DFT results

barium gold arsenide (BaAuAs) (space group #194) by DFT-PBEsol => lowest optical phonon frequency at Γ (imaginary shown as negative) 51.84 cm⁻¹, αV/3 (300 K) 14.59 10⁻⁶/K, in-plane (⊥ c) coefficient of linear thermal expansion at 300 K 12.71 10⁻⁶/K, linear thermal expansivity along c at 300 K 18.34 10⁻⁶/K, Grüneisen coefficient at a temperature of 300 K 1.631, heat capacity at constant pressure (300 K) 74.76 J/(mol K)
TiSiC₂ (space group #156) by PET-OMAD-S (machine-learned potential) => lowest optical phonon frequency at Γ (imaginary shown as negative) 193.2 cm⁻¹, αV/3 (300 K) 2.403 10⁻⁶/K, Grüneisen coefficient at a temperature of 300 K 0.552, heat capacity at constant pressure (300 K) 65.20 J/(mol K), entropy at 298.15 K 52.60 J/(mol K)
gallium nitride (GaN) by PET-OMAD-S (machine-learned potential) => lowest optical phonon frequency at Γ (imaginary shown as negative) 132.5 cm⁻¹, αV/3 (300 K) 4.389 10⁻⁶/K, in-plane (⊥ c) coefficient of linear thermal expansion at 300 K 3.838 10⁻⁶/K, linear thermal expansivity along c at 300 K 5.489 10⁻⁶/K, Grüneisen coefficient at a temperature of 300 K 0.913, heat capacity at constant pressure (300 K) 35.98 J/(mol K) [expt.: linear thermal expansion coefficient 5.59 10⁻⁶/K (hexagonal, used for in-plane mismatch), linear thermal expansion coefficient 5.59 10⁻⁶/K (hexagonal, in the basal plane), linear thermal expansion coefficient 3.2 10⁻⁶/K (single crystal, along c, 298 K), heat capacity 36 J/(mol K)]
α-Ti (space group P63/mmc) by DFT-PBEsol => lowest optical phonon frequency at Γ (imaginary shown as negative) 126.9 cm⁻¹, αV/3 (300 K) 7.415 10⁻⁶/K, Grüneisen coefficient at a temperature of 300 K 1.102, heat capacity at constant pressure (300 K) 24.30 J/(mol K), entropy at 298.15 K 31.72 J/(mol K) [expt.: linear thermal expansion coefficient 8.2 10⁻⁶/K (α (hcp), 273 to 373 K), Grüneisen parameter 1.15 (295 K, from tabulated expansion), heat capacity 25.3 J/(mol K) (α (hcp), 273 to 373 K), standard entropy 30.63 J/(mol K) (298.15 K)]